At the DFT-r2SCAN level, the gadolinium scandium germanide GdScGe (I4/mmm) shows an atomic volume of 23.6 Å³/atom.
According to MS-B86bl, Cu2IrGa intermetallic (P4/mmm) has an atomic volume of 12.7 Å³/atom.
According to DFT-r2SCAN, the bismuth niobium oxide Bi3NbO7 (C2221) has an atomic volume of 14.9 Å³/atom.
According to r2SCAN+U, CaV4O4(PO4)4 (P-1) has an atomic volume of 11.7 Å³/atom.
At the PET-OMat-S (machine-learned potential) level, CoPtNi intermetallic (P3m1) (biaxially strained by +3% in the (11-20) plane) shows an atomic volume of 13.3 Å³/atom.
According to DFT-HSE06, defect chalcopyrite mercury indium selenide has an atomic volume of 29.6 Å³/atom. When it is measured, the volume is 28.00 Å³/atom (diffraction).
At the r2SCAN+U level, Li2Cr3WO8 (Cc) shows an atomic volume of 10.0 Å³/atom.
At the DFT-r2SCAN level, FeAl2S4 (iron thioaluminate) (I-4) shows an atomic volume of 21.1 Å³/atom.
According to DFT-r2SCAN, Zn2HfO4 (Fd-3m) has an atomic volume of 11.6 Å³/atom.
According to DFT-r2SCAN, the hafnium tantalum carbide Hf4TaC5 (R-3m) has an atomic volume of 12.2 Å³/atom.
According to DFT-r2SCAN, WGe2 (P6222) has an atomic volume of 15.1 Å³/atom.
According to DFT-r2SCAN, TiIr4Zn3 intermetallic (I4/mmm) has an atomic volume of 13.8 Å³/atom.